Simulation summary

wurtzite CdS (P63mc, hexagonal), (0001) biaxial strain, ε = +1% / PBE / calculated smallest direct gap 1.074 eV [experiment: unstrained CdS (wurtzite, P63mc): band gap = 2.42 eV (at Γ)]
trigonal BaMg2Sb2 (P-3m1, trigonal) / PBEsol / calculated smallest direct gap 1.525 eV
rock salt BaSe (Fm-3m, cubic) / HSE06@PBE / calculated smallest direct gap 2.949 eV [experiment: smallest direct gap = 3.66 eV (NaCl structure, 2 K, at X)]
α-SnSe, (100) biaxial strain, ε = -1.2% / GW (G₀W₀@PBE) / calculated smallest direct gap 0.818 eV [experiment: unstrained SnSe (orthorhombic (GeS-type, Pnma)): smallest direct gap = 1.07 eV (single crystal, 20 K, photoreflectance)]
zinc blende SiC, [110] axis strained uniaxially by +2.4% / rSCAN / calculated smallest direct gap 4.873 eV [experiment: unstrained SiC (cubic, F-43m): smallest direct gap = 6.0 eV (300 K)]
tetragonal InAlSb2 (P-4m2, tetragonal), -2.25% biaxial strain in (001), no Poisson relaxation / WC / calculated smallest direct gap 0.708 eV
cubic SrF2 (Fm-3m), -3.6% biaxial strain in the (001) plane, other dimensions held / r2SCAN / calculated smallest direct gap 8.062 eV
Ba2YGaS5 (Cmc21), -1.5% biaxial strain in the (010) plane / PBE / calculated smallest direct gap 1.768 eV